At the r²SCAN level, Be4O7Te [F-43m, #216] shows an average volume per atom of 9 Å3/atom. In the lab, it shows a volume of 9.06 Å³/atom (diffraction).

According to mBEEF, TaRhCo4 [F-43m] has an average volume per atom of 12 Å3/atom.

According to r2SCAN+rVV10, Na2CaThSe4 [P2/m] has an average volume per atom of 27 Å3/atom.

At the r²SCAN level, AlCuIrMg3Y3 [P-6, #174] shows an average volume per atom of 22 Å3/atom.

At the r²SCAN level, SiTeTh [I4/mmm, #139] shows an average volume per atom of 27 Å3/atom.

According to PET-OMAD-S (machine-learned potential), As3Ga4P [P-43m, #215] has an average volume per atom of 22 Å3/atom.

At the SevenNet-l3i5 (machine-learned potential) level, MgMo2Pt3 [P4/mmm, #123] shows an average volume per atom of 16 Å3/atom.

According to GGA-PBEsol, AuTa6V2 [Immm, #71] has an average volume per atom of 17 Å3/atom.

According to r²SCAN, AsCuGa2S2 [I-4m2, #119] has an average volume per atom of 20 Å3/atom.

According to r²SCAN, Au2CuPSe4 [I-4, #82] has an average volume per atom of 23 Å3/atom.

According to r2SCAN+rVV10, PdAs2S4 [P21/c] has an average volume per atom of 22 Å3/atom.

According to r²SCAN, ZnO [P63/mmc] has an average volume per atom of 10 Å3/atom. In the lab, ZnO (P63mc) shows a volume of 11.80 Å³/atom (diffraction).